First-principles data

DD-r2SCANH with spin-orbit coupling gives WMo₂Te₆ in Cm a calculated band gap of 0.90 eV.

Stillinger-Weber (force field) gives CdHgSSe in P3m1 a shear modulus (Hill average) of 27.85 GPa, a Young's modulus (Hill average) of 72.25 GPa, an elastic constant C11 of 99.76 GPa, an elastic constant C12 of 42.67 GPa, an elastic constant C13 of 36.97 GPa and an elastic constant C33 of 101.2 GPa.

MACE-MPA-0 (machine-learned potential) predicts that NbTaN2 in P-3m1 has a lowest optical phonon at the zone centre (negative if imaginary) of 128.4 cm⁻¹.

r2SCAN+D4 gives α-gallium oxyhydroxide in Pnma a formation energy of -1.77 eV per atom. In experiments on it, the formation enthalpy is -705.1 kJ/mol (powder, from solubility measurements and heat-capacity entropy).

r2SCAN, for the best-conducting or the mean polarisation predicts that Co₃Al₂Si₄ in P-3m1 (remark: above a zero of ε1 at 2.52 eV that is too damped to count) has an energy of the lowest plasmon for the best-conducting or the mean polarisation of 19.63 eV.

DFT (r2SCAN) gives RhIn in P6/mmm a magnetic moment of 0.00 μB per atom.

DFT (r2SCAN) predicts that BiIrS in P2₁3 has a density of 12.16 g/cm³, an energy above competing phases of -36 meV/atom and a cohesive energy of 4.46 eV/atom. Experimentally, it has a density of 12.41 g/cm³ (pyrite type, 298 K, ordered, X-ray density).

a calculation of effective masses (r2SCAN on HSE06's structure, without spin-orbit coupling) gives dolomite-type SrSn(BO₃)₂ a hole mass in the lightest direction of 2.89 mₑ, a hole mass in the heaviest direction of 9.30 mₑ, a holes' distance to the next band at their edge of 0.34 eV, an electrons' least distance to the next band, among the states near their edge of 2.58 eV and a holes' least distance to the next band, among the states near their edge of 0.08 eV.